r²SCAN gives LaMgPtAl [Amm2] an energy above the convex hull of 18 meV/atom, an energy of cohesion of 4.60 eV per atom, a total density of states (TDOS) at EF of 0.52 per eV per atom, a Sommerfeld parameter γ from the bare DOS at EF of 4.96 mJ/(mol K²), a crystallographic density Dx of 7.28 g/cm³ and an energy of formation including the spin-orbit interaction of -0.861 eV per atom. r2SCAN+rVV10 gives MoTeS [R3m] a vibrational contribution to the entropy at 50 K of 7.2 J/(mol K), a vibrational contribution to the entropy at 100 K of 24.9 J/(mol K), a vibrational contribution to the entropy at 200 K of 59.1 J/(mol K), a vibrational contribution to the entropy at 298 K of 84.6 J/(mol K), a vibrational contribution to the entropy at 600 K of 134.1 J/(mol K) and a vibrational contribution to the entropy at 1000 K of 171.6 J/(mol K). PBEsol+DMFT predicts that ScMo5 [C2/m] (at 12 GPa) has a γel of 9.540 mJ/(mol K²). r²SCAN gives Pd7Ga3 [C2/m, monoclinic] a vibrational contribution to the entropy at 50 K of 44 J/(mol K), a vibrational contribution to the entropy at 100 K of 137 J/(mol K), a vibrational contribution to the entropy at 200 K of 280 J/(mol K), a vibrational contribution to the entropy at 298 K of 373 J/(mol K), a vibrational contribution to the entropy at 600 K of 543 J/(mol K) and a vibrational contribution to the entropy at 1000 K of 670 J/(mol K). PBEsol+DMFT gives RhNiZn2 (110) [Fm-3m, cubic] (film 4.1 angstroms in thickness) a γel of 14.052 mJ/(mol K²). r²SCAN predicts that Na4Al3Ge3O12I [P-43n, cubic] has a heat capacity Cv at 50 K of 87 J/(mol K), a heat capacity Cv at 100 K of 200 J/(mol K), a heat capacity Cv at 200 K of 340 J/(mol K), a heat capacity Cv at 298 K of 421 J/(mol K), a heat capacity Cv at 600 K of 520 J/(mol K) and a heat capacity Cv at 1000 K of 552 J/(mol K). PBEsol+DMFT predicts that cobalt(III) selenide (Co2Se3) [P2_1/m, monoclinic] (+1% strain along [001], no Poisson relaxation) has a γel of 8.525 mJ/(mol K²). r²SCAN gives PdPt2In4 [R-3m, rhombohedral] an energy above the convex hull of 78 meV/atom, an energy of cohesion of 4.11 eV per atom, a total density of states (TDOS) at EF of 0.45 per eV per atom, a Sommerfeld parameter γ from the bare DOS at EF of 7.49 mJ/(mol K²), a crystallographic density Dx of 10.72 g/cm³ and an energy of formation including the spin-orbit interaction of -0.510 eV per atom. r²SCAN predicts that Yb3Pd [Pnma, orthorhombic] has an energy above the convex hull of 0.0 meV/atom, an energy of cohesion of 3.06 eV per atom, a total density of states (TDOS) at EF of 0.89 per eV per atom, a Sommerfeld parameter γ from the bare DOS at EF of 8.36 mJ/(mol K²), a crystallographic density Dx of 9.27 g/cm³ and an energy of formation including the spin-orbit interaction of -0.528 eV per atom. r²SCAN predicts that La2Ni2In [P4/mbm, tetragonal] has a SC gap of 0.41 meV, a relative variation of the superconducting energy gap Δ of 24 %, a London penetration length of 70 nm, a superconducting coherence length of 120 nm, a phonon-enhanced Sommerfeld coefficient of 14 mJ/(K² mol of formula units) and a density of states at the Fermi level for both spins of 0.69 per eV per atom. Experiment gives it a Sommerfeld coefficient of 13 mJ/(mol K²) (from 1 to 4 K, from the heat capacity, on single crystals). PBEsol+DMFT gives PtNi [R-3m, rhombohedral] ((11-20)-plane biaxial strain: +1%, cell clamped out of plane) a γel of 25.70 mJ/(mol K²). Experimentally, unstrained Pt0.5Ni0.5 (alloy, disordered fcc, Fm-3m) has a Sommerfeld coefficient of 12.81 mJ/(mol K²) (polycrystal, disordered, low-temperature specific heat). r²SCAN gives K2Li(NH2)3 [P4_2/m, tetragonal] a vibrational contribution to the entropy at 50 K of 20 J/(mol K), a vibrational contribution to the entropy at 100 K of 66 J/(mol K), a vibrational contribution to the entropy at 200 K of 155 J/(mol K), a vibrational contribution to the entropy at 298 K of 224 J/(mol K), a vibrational contribution to the entropy at 600 K of 370 J/(mol K) and a vibrational contribution to the entropy at 1000 K of 490 J/(mol K). PBEsol, harmonic predicts that YCu [Pm-3m, cubic] has an ω_upper/ω_lower for the first phonon band gap (PBEsol, 1 if none) of 1, a zero-point vibrational energy calculated with PBEsol of 20.5 meV/atom and a vibrational entropy at 298 K (PBEsol) of 85.2 J/(mol K). r2SCAN+U gives YMn2O6 [P-31m, trigonal] an energy above the convex hull of 76 meV/atom, a total density of states (TDOS) at EF of 0.69 per eV per atom, a Sommerfeld parameter γ from the bare DOS at EF of 14.58 mJ/(mol K²) and a crystallographic density Dx of 4.82 g/cm³. r²SCAN gives CoGe4 [I4/mmm, tetragonal] an energy above the convex hull of 147 meV/atom, an energy of cohesion of 3.94 eV per atom, a total density of states (TDOS) at EF of 0.36 per eV per atom, a Sommerfeld parameter γ from the bare DOS at EF of 4.20 mJ/(mol K²) and a crystallographic density Dx of 7.02 g/cm³. r²SCAN gives L12 ScRh3 a vibrational contribution to the entropy at 50 K of 10.0 J/(mol K), a vibrational contribution to the entropy at 100 K of 41.2 J/(mol K), a vibrational contribution to the entropy at 200 K of 95.2 J/(mol K), a vibrational contribution to the entropy at 298 K of 132.0 J/(mol K), a vibrational contribution to the entropy at 600 K of 199.6 J/(mol K) and a vibrational contribution to the entropy at 1000 K of 250.0 J/(mol K). r²SCAN gives SrRhPdGe2 [P4/nmm] an energy above the convex hull of 30 meV/atom, an energy of cohesion of 4.58 eV per atom, a total density of states (TDOS) at EF of 0.35 per eV per atom, a Sommerfeld parameter γ from the bare DOS at EF of 4.20 mJ/(mol K²) and a crystallographic density Dx of 7.64 g/cm³. PBEsol+DMFT gives alpha-Sr2VO4 [I4/mmm] (+3% biaxial strain in the (001) plane) a γel of 37.128 mJ/(mol K²). r²SCAN predicts that AgZn3 [Pmmn] has an energy above the convex hull of 1 meV/atom, an energy of cohesion of 1.86 eV per atom, a total density of states (TDOS) at EF of 0.21 per eV per atom, a Sommerfeld parameter γ from the bare DOS at EF of 2.00 mJ/(mol K²) and a crystallographic density Dx of 8.54 g/cm³. PBEsol+DMFT gives FeSb2 [Pnnm] a γel of 8.661 mJ/(mol K²). PBEsol+DMFT gives copper bismuth oxide (100) (Bi2CuO4) [I4/mmm, tetragonal] (film 3.9 angstroms in thickness) a γel of 6.489 mJ/(mol K²). r²SCAN predicts that paralstonite barium calcium carbonate (BaCa(CO3)2) has a vibrational contribution to the entropy at 50 K of 16 J/(mol K), a vibrational contribution to the entropy at 100 K of 58 J/(mol K), a vibrational contribution to the entropy at 200 K of 137 J/(mol K), a vibrational contribution to the entropy at 298 K of 197 J/(mol K), a vibrational contribution to the entropy at 600 K of 327 J/(mol K) and a vibrational contribution to the entropy at 1000 K of 440 J/(mol K). r²SCAN gives Rb2Au2Sn [C2/c, monoclinic] an energy above the convex hull of 76 meV/atom, an energy of cohesion of 2.65 eV per atom, a total density of states (TDOS) at EF of 0.22 per eV per atom, a Sommerfeld parameter γ from the bare DOS at EF of 2.55 mJ/(mol K²), a crystallographic density Dx of 7.11 g/cm³ and an energy of formation including the spin-orbit interaction of -0.312 eV per atom. r²SCAN gives CuAg2In4 [C2/m] an energy above the convex hull of 38 meV/atom, an energy of cohesion of 2.78 eV per atom, a total density of states (TDOS) at EF of 0.36 per eV per atom, a Sommerfeld parameter γ from the bare DOS at EF of 5.88 mJ/(mol K²) and a crystallographic density Dx of 8.30 g/cm³.